First-principles data

When KAmW₄O₁₂ in P4/mmm is calculated with DFT-HSE06, the calculated band gap is 0.00 eV.

When BaMg₆Ga₂ in P4/mmm is calculated with DFT-r2SCAN, the calculated band gap is 0.00 eV.

We ran DFT-HSE06 on zinc-blende CdSe in F-43m (+1.5% biaxial strain in the (111) plane) and found that its calculated band gap is 1.39 eV. In the lab, unstrained CdSe (zincblende, F-43m) shows a band gap of 1.7 eV (300 K).

When K₂YUS₄ in P2/m is calculated with DFT-HSE06, the calculated band gap is 0.68 eV.

We ran DFT-HSE06 on Ba₂MnTaO₆ in C2/c and found that its calculated band gap is 2.67 eV.

When double perovskite strontium aluminum tantalate (under uniaxial strain of +2% in the [110] direction, other dimensions fixed) is calculated with TPSSh, the calculated band gap is 4.49 eV.

We ran DFT-HSE06 on AgTcCl5 in P-1 and found that its calculated band gap is 1.96 eV.

We ran DFT-HSE06 on HfPd₃ in R3̄m and found that its calculated band gap is 0.00 eV.

When Al₄InAs₂Sb₃ in Cm is calculated with vdW-DF2, the calculated band gap is 0.74 eV.

When K3CeU3Te8 in R-3m is calculated with DFT-HSE06, the calculated band gap is 0.00 eV.

When ZnGaNbW₂O₈ in Cmc2₁ is calculated with DFT-HSE06, the calculated band gap is 2.38 eV.

When Cd4HgS4Te in Imm2 (-2% biaxial strain in the (001) plane) is calculated with DFT-HSE06, the calculated band gap is 0.91 eV.

When PdFe4 in C2/m (on the lattice of PdNi4) is calculated with DFT-r2SCAN, the calculated band gap is 0.00 eV.

We ran DFT-HSE06 on KBi₂SbO₆ in R3 and found that its calculated band gap is 3.81 eV.

When MnCo2Ge in Fm-3m is calculated with DFT-r2SCAN, the calculated band gap is 0.00 eV. As measured, MnCo2Ge (Fm-3m) has a band gap of 0 eV (L21 Heusler, metallic, no gap).

When the (001) face of TiVO₄ in P2₁/m (film thickness 17.9 Å) is calculated with HISS, the calculated band gap is 3.95 eV.